Crystal	Space group	System	experiment	Method	Remark	Result
La2PtGe	P21/m	-	-	DFT-r2SCAN	-	ρ 8.46 g/cc; signed distance to the hull of all other phases (positive above) 36 meV/atom; E_coh 5.45 eV atom⁻¹; density of states at the Fermi level 0.30 per eV per atom
Y2ZrIr3	P4/mmm	-2% biaxial strain in the (001) plane	-	BLYP	doubtful	density of states N(E) averaged over approximately E_F ± 0.2 eV 0.410 states/eV per atom
Hg2Zn8S2Te7Se	C2	-	-	DFT-HSE06	-	calculated energy gap 1.39 eV
Nb2CAs MAX phase	P63/mmc	-	a = 3.322, c = 11.911 Å (293 K, powder XRD)	B3LYP	-	lattice parameter a 3.369 Å; c 11.930 Å
Sr2RhPdN	P4/mmm	-	-	DFT-HSE06	-	calculated energy gap 0.00 eV
CsRbCl2F8	I-4	-	-	DFT-r2SCAN	-	r2SCAN E_g w/o SOC 3.81 eV
LaMg6Si2	P4/mmm	-	-	DFT-r2SCAN	-	imaginary dielectric function ε_2 (interband only) at 0.5 eV 61; imaginary dielectric function ε_2 (interband only) at 0.75 eV 59; imaginary dielectric function ε_2 (interband only) at 1 eV 53; imaginary dielectric function ε_2 (interband only) at 1.25 eV 43; imaginary dielectric function ε_2 (interband only) at 1.5 eV 34; imaginary dielectric function ε_2 (interband only) at 2 eV 29
Ho2MgSe4	Fd-3m	-	-	r²SCAN+rVV10	-	C11 78.7 GPa; C12 50.3 GPa; C44 28.1 GPa
Zr2GaB	R-3m	-	-	DFT-r2SCAN	-	density of states N(E) averaged over approximately E_F ± 0.2 eV 0.429 states/eV per atom; mean Fermi speed 5.035 10⁵ m/s
Na2ZrGeTe4	P2/m	-	-	r²SCAN+rVV10	-	E_above_hull 21 meV/atom; E_coh 3.64 eV atom⁻¹; ρ 5.21 g/cc; formation energy per atom including spin-orbit coupling -0.843 eV atom⁻¹
Y6Bi5Sb	C2/m	-	-	r²SCAN+rVV10	-	Sb 5s-band center vs. E_F (occupied states) -9.33 eV; number of electrons in occupied 5p states per Sb atom 3.9; Sb 5p-band center vs. E_F (occupied states) -2.47 eV
RuIrF6	R-3	-	-	DFT-r2SCAN	-	average volume of ruthenium atoms by Bader partitioning 12.1 Å^3; average volume of iridium atoms by Bader partitioning 13.6 Å^3; average volume of fluorine atoms by Bader partitioning 12.0 Å^3
EuNiIn2	Cmcm	-	-	DFT-r2SCAN	-	avg. Im ε_inter for λ from 800 to 2500 nm 31
C10H24BrN2NaO5	C2	electrons	-	HSE06 + spin-orbit coupling	-	thermoelectric power at 900 K and a carrier density of 1e+18 cm⁻³ -742 μV K⁻¹; thermoelectric power at 900 K and a carrier density of 1e+19 cm⁻³ -544 μV K⁻¹; thermoelectric power at 900 K and a carrier density of 1e+20 cm⁻³ -348 μV K⁻¹; thermoelectric power at 900 K and a carrier density of 1e+21 cm⁻³ -166 μV K⁻¹
Cs4La3PaS8	R-3m	-	-	r²SCAN+rVV10	-	total magnetic moment per atom 0.00 μ_B/atom
SrCaI4	P2/m	-	-	AFQMC	-	E_coh 3.461 eV atom⁻¹
Na2SrCdF6	P2_1/c	-	-	r²SCAN shifted to the HSE06 gap	-	absorption threshold for vertical transitions at α = 1 μm⁻¹ 7.41 eV; calculated excess of the optical onset over the energy gap 0.62 eV; absorption threshold for vertical transitions at α = 10 μm⁻¹ 7.91 eV; α at 589 nm (direct transitions only) 0.00 per μm; ideal PCE at 0.5 μm absorber thickness (direct transitions only) 0.0 %
ScZnGa	P-6m2	-	-	DFT-r2SCAN	-	number of electrons in occupied 4p states per Ga atom 3.0; Ga 4p-band center vs. E_F (occupied states) -2.80 eV
antifluorite Na2Se	Fm-3m	-	volume = 26.31 Å³/atom (diffraction)	optB88-vdW	-	volume 26.2 Å^3/atom
Sc2FeSi2	C2/m	-	-	DFT-r2SCAN	-	second-highest principal plasma energy divided by the highest 0.88; flat-surface solar absorptance 48 %; visible light transmission (VLT) at 10 nm film thickness 29 %; plasmonic figure of merit −ε′/ε″ at 633 nm 0.00; power reflection coefficient at 633 nm 50 %; polarization contrast in reflectance at 633 nm 4 points
NaBi2S3F	P2_1/m	-	-	PBEsol+D3	-	m_h* (harmonic average over directions) 1.240 m_0
CeMnNi4	F-43m	-	-	DFT-r2SCAN	-	bulk modulus K 146 GPa
Lu2GeI2	R-3m	-	-	r²SCAN+rVV10	-	Ge quadrupolar coupling constant C_Q (absolute value) 0.865 MHz; highest ν_NQR(Ge) 0.144 MHz; V_zz at the I nucleus 1.03 ×10²¹ V/m²; asymmetry parameter of the electric field gradient at I 0.00; I quadrupolar coupling constant C_Q (absolute value) 17.1 MHz; highest ν_NQR(I) 5.13 MHz
La6AsP3Se2	C2	+2.4% biaxial strain in the (100) plane	-	DFT-PBEsol	-	lowest zone-center optical phonon frequency (negative if imaginary) 88.41 1/cm
Cs2Pb2S3	P2_1/c	-	-	r²SCAN+rVV10	-	volume 35.2 Å^3/atom
SrTaIr2Al	I-4m2	-	-	DFT-r2SCAN	-	maximum ρλ over the transport axes 18.1 ×10⁻¹⁶ Ω m²
Zr5PtZn4	P4/mmm	-	-	DFT-r2SCAN	-	intraband plasma frequency 2.81 eV; RMS Fermi velocity 3.03 ×10⁵ m/s; figure of merit ρ_0λ 20.5 ×10⁻¹⁶ Ω m²; minimum plasma frequency 1.82 eV; largest principal plasma frequency 3.19 eV; electrical resistivity times electron mean free path (ρ·λ) for transport along the best axis 16.6 ×10⁻¹⁶ Ω m²
CsLi2TaSi4O12	C2	-	-	DFT-r2SCAN	-	volume 12.6 Å^3/atom
Cs2PtP2	Cmcm	-	-	SCAN+rVV10	-	electron effective mass m* 0.62 m_0
K3Al2As3	P2_1/m	Ge substituting for As (Ge_As), Wyckoff position 2e (0.31, 0.25, 0.47), at the chemical potential limit most favorable to the defect	-	r²SCAN+rVV10 with HSE06 band edges	-	formation energy with the Fermi level at midgap 0.33 eV
Ca2Pd3SnGe4	P-4m2	-	-	DFT-r2SCAN	-	DOS at the Fermi level (SOC included) 0.33 per eV per atom
tsumoite (BiTe)	-	-	-	HSE06 + spin-orbit coupling	-	intrinsic a-axis thermopower at room temperature 47 μV K⁻¹; intrinsic a-axis thermopower at 600 K 12 μV K⁻¹; intrinsic a-axis thermopower at 900 K -20 μV K⁻¹